HSE06 gives kesterite-type Cu2ZnSnS4 a theoretical E_g^dir of 1.43 eV, a theoretical band-gap energy (incl. SOC) of 1.43 eV, a density ρ of 4.51 g/cm^3 and an E_compound − E_competing phases of -19 meV atom⁻¹. Experiment gives it a density of 4.61 g/cm³ (tetragonal).
HSE06 predicts that Zn3N2 in P63/mmc has a theoretical E_g^dir of 0.51 eV and a density ρ of 6.34 g/cm^3. In experiments on Zn3N2 (Ia-3), the optical gap is 1.25 eV (film, optical transmission). In experiments on Zn3N2 (cubic D5_3 type, Ia-3), the density is 6.22 g/cm³.